Simulation summary

Measurements on Cu2OCl2 (Fddd) find a = 7.462, b = 9.603, c = 9.699 Å (diffraction, on the paper's own axes) and a density of 4080 kg/m³, or 4.08 g/cm³. We ran PBEsol on Cu₂OCl₂ in Fddd and found that its c is 9.759 Å, its mass per unit volume is 4.041 g/cm3 and its ⟨d_NN⟩ is 2.061 Å.
We ran r²SCAN on Lu₃ScB₈ in P6/mmm (under biaxial strain of -1% in the (112̄0) plane) and found that its c is 3.614 Å, its mass per unit volume is 8.515 g/cm3, its ⟨d_NN⟩ is 2.076 Å, its shortest center-to-vertex distance in the B coordination polyhedron is 1.809 Å, its maximum distance from B to its first-shell neighbors is 1.877 Å and its out-of-plane strain normal to (112̄0) is 0.244 %.
When Y₂AuPd₃ in P4mm (ε_[100] = +0.5%, uniaxial) is calculated with r²SCAN, the c is 8.956 Å, the mass per unit volume is 9.819 g/cm3, the ⟨d_NN⟩ is 2.939 Å, the shortest center-to-vertex distance in the Au coordination polyhedron is 2.959 Å, the maximum distance from Au to its first-shell neighbors is 3.013 Å and the mean lateral strain ε_lat is -0.189 %.
When SrAg₆F₈ in R3̄ (ε_[11̄00] = +1.5%, uniaxial) is calculated with PBEsol, the c is 9.363 Å, the mass per unit volume is 6.422 g/cm3, the ⟨d_NN⟩ is 2.249 Å, the shortest center-to-vertex distance in the F coordination polyhedron is 2.226 Å, the maximum distance from F to its first-shell neighbors is 2.824 Å and the mean lateral strain ε_lat is -0.678 %.
As measured, unstrained ScTe (NiAs type, P63/mmc) has a = 4.12, c = 6.748 Å (298 K). When NiAs-type ScTe (ε_[112̄0] = -1.6%, uniaxial) is calculated with r²SCAN (remark: doubtful), the c is 6.985 Å.
When Cu₃Ag₃In₂ in R3̄m (under biaxial strain of -1.5% in the (101̄0) plane) is calculated with r²SCAN, the c is 13.51 Å, the mass per unit volume is 9.607 g/cm3, the ⟨d_NN⟩ is 2.783 Å, the shortest center-to-vertex distance in the Cu coordination polyhedron is 2.783 Å, the maximum distance from Cu to its first-shell neighbors is 2.897 Å and the out-of-plane strain normal to (101̄0) is 1.984 %.
Experiment gives unstrained Ba2As (I4/mmm) a = 5.13, c = 17.36 Å (diffraction). When Ba2As in I4/mmm (-1.5% biaxial strain in the (100) plane) is calculated with PBEsol, the c is 17.53 Å, the mass per unit volume is 5.550 g/cm3, the ⟨d_NN⟩ is 3.263 Å, the shortest center-to-vertex distance in the Ba coordination polyhedron is 3.213 Å, the maximum distance from Ba to its first-shell neighbors is 3.578 Å and the out-of-plane strain normal to (100) is 0.758 %.